r2SCAN predicts that alpha-alumina has a pressure coefficient of the highest-frequency mode of 3.9 cm-1/GPa, a mode Grüneisen parameter of the highest-frequency phonon of 1.32, a minimum Grüneisen coefficient of vibrational modes with wavenumbers of at least 50 cm-1 of 0.93 and a bulk modulus (K) of 256 GPa. Measurements on it find a bulk modulus of 250 GPa (ceramic, hot-pressed, density 3.92 g/cm3, ultrasonic velocity).
r2SCAN+rVV10 gives ScSe3 (space group Cmcm) a pressure coefficient of the highest-frequency mode of 4.5 cm-1/GPa, a mode Grüneisen parameter of the highest-frequency phonon of 0.99, a minimum Grüneisen coefficient of vibrational modes with wavenumbers of at least 50 cm-1 of 0.72 and a bulk modulus (K) of 51 GPa.
r2SCAN+rVV10 predicts that antimonselite (antimony selenide) has a pressure coefficient of the highest-frequency mode of -1.2 cm-1/GPa, a mode Grüneisen parameter of the highest-frequency phonon of -0.12, a minimum Grüneisen coefficient of vibrational modes with wavenumbers of at least 50 cm-1 of -0.59 and a bulk modulus (K) of 24 GPa. As measured, it has a bulk modulus of 30 GPa (powder, pressure-volume equation of state).
r2SCAN+rVV10 predicts that WMoSe4 (space group P-6m2) has a pressure coefficient of the highest-frequency mode of 1.9 cm-1/GPa, a mode Grüneisen parameter of the highest-frequency phonon of 0.21, a minimum Grüneisen coefficient of vibrational modes with wavenumbers of at least 50 cm-1 of 0.21 and a bulk modulus (K) of 39 GPa.
r2SCAN gives platinum tetrafluoride (space group Fdd2) a pressure coefficient of the highest-frequency mode of 0.0 cm-1/GPa, a mode Grüneisen parameter of the highest-frequency phonon of 0.00, a minimum Grüneisen coefficient of vibrational modes with wavenumbers of at least 50 cm-1 of 0.0 and a bulk modulus (K) of 36 GPa.
r2SCAN predicts that Zr5Pb3Si (space group P63/mcm) has a pressure coefficient of the highest-frequency mode of 3.3 cm-1/GPa, a mode Grüneisen parameter of the highest-frequency phonon of 1.00, a minimum Grüneisen coefficient of vibrational modes with wavenumbers of at least 50 cm-1 of 0.5 and a bulk modulus (K) of 108 GPa.